First-principles data

## Hf3Ni12Ga (P4/mmm)
r2SCAN results
states at Fermi level with spin-orbit coupling: 0.34 per eV per atom

## Mn11FePt4Pd2Ni2 (I4mm)
r2SCAN results
remark: doubtful: it relaxed to a cell whose proportions differ from the given one's by over 8%
energy of formation: -0.4 eV per atom

## CuTa2Sb3 (P-4m2)
r2SCAN results
bulk modulus: 136 GPa

## VIrAl2 (Fm-3m)
r2SCAN results
electrons per atom (filled shells, V 3d): 4.1
band centre from the Fermi level (filled shells, V 3d): -1.42 eV
electrons per atom (filled shells, Ir 5d): 8.2
band centre from the Fermi level (filled shells, Ir 5d): -3.09 eV
electrons per atom (filled shells, Al 3p): 2.2
band centre from the Fermi level (filled shells, Al 3p): -3.85 eV

## Ba2AgCd4Al3 (P-4m2)
BEEF-vdW results
energy of formation: -0.2 eV per atom

## a-Hf16.7Zr12.4Mg4.4Sr2.9O59.8N3.8
r2SCAN+rVV10 results
remark: a learned potential made the glass
density: 7.18 g/cm³

## Mg2Sc2Pd3Pt9 (I4/mmm)
LDA results
density of states within about 0.4 eV of the Fermi level: 0.801 states/eV per atom

## Sr3Ta6Si4O26 (P-62m), tantalum on the silicon site (Ta_Si), Δμ at the growth limit of lowest defect ΔHf
r2SCAN with HSE06 band edges results
remark: further charges may be stable
formation energy with Fermi level at valence band top (charge +1): -2.27 eV
formation energy with Fermi level at valence band top (charge 0): 2.23 eV

## Ta5As4 (I4/m)
r2SCAN results
electron phonon coupling lambda: 0.31
three lowest branches share of lambda: 18 %
superconducting temperature: 0.00 K
superconducting temperature anisotropic: 0.00 K
Sommerfeld coefficient with phonon enhancement: 8.2 mJ/(K² mol of formula units)
states of both spins at Fermi level: 0.30 per eV per atom

## Y3Ir3Ga (Cmcm)
r2SCAN results
states at the Fermi level: 0.52 per eV per atom

## MgCd2Te3 (C2), shear strain of +3% between the [100] and [010] directions
HSE06 results
calculated smallest direct gap: 1.588 eV

## NaCaI3 (Fddd)
r2SCAN results
shear modulus: 7 GPa
Young's modulus: 18 GPa

## K2LiScI2Br4 (I4/m), (110) in-plane biaxial strain of +1.5%
r2SCAN+rVV10 results
calculated smallest direct gap: 3.255 eV

## silver bismuth telluride (R-3m)
derived from the RPA on the volume (on r2SCAN's orbitals) results
density by the RPA: 8.18 g/cm³
measured: AgBiTe2 (phase not stated): density 8.14 g/cm³ (X-ray density)

## PdSnAs (F-43m)
r2SCAN results
interband ε2 (3 eV): 15
interband ε2 (5 eV): 8.4

## hexagonal epsilon-niobium nitride
PET-OMat-S (machine-learned potential) results
volume: 11 Å³ per atom
measured: NbN (Fm-3m): volume 10.50 Å³/atom (diffraction)